First-principles data

With strained cells' stresses (r2SCAN), we obtain for CuGa3P2Se2 [P-4m2] a longitudinal modulus, as AMSET was given it of 135 GPa.
With r2SCAN shifted to the HSE06 gap, we obtain for Na4AgPd3O8 [C2/m] a calculated onset above band gap of 0.02 eV, an onset of direct absorption at 10 per μm of 2.04 eV and an efficiency of an ideal solar cell 0.5 μm thick by direct absorption of 20.4 %.
Calculations on ordered Zr2Sn0.5Ge0.5 [Imma] with PET-OMat-S (machine-learned potential) yield a bulk modulus of 105 GPa.
Calculations on BaSn3 [P6_3/mmc] with r2SCAN yield a resistivity at 300 K of 42 μΩ cm. In experiments on it, the resistivity is 200 μΩ cm (single crystal, 300 K, four-probe).
With r2SCAN+rVV10, we obtain for an Al2O3 (01-12) (R-3c)/ScAlN2 (010) (Pmc2_1) [wurtzite (10-10)] junction a work of separation of 2.33 J/m², a shortest distance across of 2.04 Å and an interface dipole of 1.69 eV.
Calculations on ScCoPtAg [Pmmm] with PBEsol+DMFT yield a calculated band gap of 0.0 eV.
With r2SCAN with HSE06 band edges, we obtain for Mo on In2AsP(110) (remark: this method failed a lab check: a barrier's change between two contacts on one III–V crystal; this method failed a lab check: a barrier's change between two nitrides or other such compounds on Si or Ge) an electron barrier of -0.158 eV and a hole barrier of 0.908 eV.
With r2SCAN with HSE06 band edges, we obtain for Te on As's site in IrAs3 [Im-3] (in the growth that favours it most) (remark: further charges may be stable) a formation energy with Fermi level at valence band top (charge +1) of 0.92 eV, a formation energy with Fermi level at valence band top (charge 0) of 1.25 eV and a formation energy with Fermi level at valence band top (charge -1) of 1.43 eV.
With r2SCAN+rVV10, we obtain for P-3m1 AgScSe2(10-14) on P4/nmm BiOF(001) a work of separation of 0.62 J/m², a shortest distance across of 2.08 Å and an interface dipole of 0.90 eV.
With r2SCAN, we obtain for Zr2RhAl3 [R-3m] a unscreened plasma energy of free electrons of 3.59 eV, a least unscreened plasma energy over polarisations of 3.20 eV, a lowest plasmon of 17.65 eV, a plasmonic quality −ε1/ε2 at 633 nm of 0.32, a sunlight absorbed by an opaque piece of 41 % and a daylight through a 10 nm film of 28 %.
Calculations on YRhIn [Pnma] with r2SCAN yield a wavelength (dip in reflectance) of 630 nm and a reflectance (dip in reflectance) of 50 %.
Calculations on HgMoF6 [P6_3/mmc] with r2SCAN+rVV10 (remark: doubtful: it includes the strain energy of another functional's geometry) yield a formation energy of -2.3 eV per atom.
With HSE06, we obtain for a magnesium-for-aluminum substitution in Al2BiSb [I-42d] a transition level above valence band (0/-1) of 0.03 eV and a transition level below conduction band (0/-1) of 1.24 eV.
With r2SCAN with HSE06 band edges, we obtain for a tin-site vacancy in Cu2ZnSnSeS3 [P1] (remark: further charges may be stable) an emission width at 300 K (hole capture at charge 0) of 0.23 eV.
Calculations on ZrTiPt6 [P4/mmm] with r2SCAN yield a nearest neighbours (Pt–Pt) of 2.77 Å, a nearest neighbours (Ti–Pt) of 2.77 Å and a nearest neighbours (Zr–Pt) of 2.81 Å.
Calculations on La2RhPt [Amm2] with r2SCAN yield a colour CIELAB (L*) of 79, a colour CIELAB (a*) of -2, a colour CIELAB (b*) of 2 and a colour CIELAB (C*) of 3.
With r2SCAN, we obtain for Sr4CuGa3 [Pmm2] a states at the Fermi level of 0.75 per eV per atom.
With RPA@r2SCAN, we obtain for NaSrTiNbO6 [F-43m] a formation energy of -3.0 eV per atom.
With r2SCAN+D4, we obtain for Te2O3F2 [P-1] (+1% equibiaxial strain in (001)) a calculated band gap of 3.9 eV.
Calculations on C10H12AgN5O3 [C2/c] with r2SCAN+rVV10 yield an electron density of states mass of 14 m_e, an effective density of conduction states at 300 K of 1.3e+21 per cm³, a distance to the next conduction band of 0.00 eV, a hole mass of 8.3 m_e, a hole density of states mass of 8.5 m_e and an effective density of valence states at 300 K of 6.2e+20 per cm³.
Calculations on Zr2Ir3Sn2 [R3m] with r2SCAN yield a mean Bader charge (Zr) of 1.75 e, a mean Bader charge (Ir) of -1.48 e and a mean Bader charge (Sn) of 0.46 e.
Calculations on Cs3HgI3 [R-3] with r2SCAN+rVV10 yield a nearest neighbours (Cs–I) of 3.74 Å and a nearest neighbours (Cs–Hg) of 4.19 Å.
Calculations on an oxygen self-interstitial in SrAs2O6 [P-31m] with r2SCAN with HSE06 band edges yield a transition level above valence band (+2/+1) of 1.07 eV, a transition level below conduction band (+2/+1) of 4.52 eV, a transition level above valence band (+1/0) of 1.73 eV, a transition level below conduction band (+1/0) of 3.86 eV, a transition level above valence band (0/-2) of 4.36 eV and a transition level below conduction band (0/-2) of 1.24 eV.
With r2SCAN with HSE06 band edges, we obtain for a tin-site vacancy in ilmenite-type zinc metastannate (growth conditions giving the lowest defect formation energy) (remark: further charges may be stable) a formation energy with Fermi level in mid gap of 6.17 eV.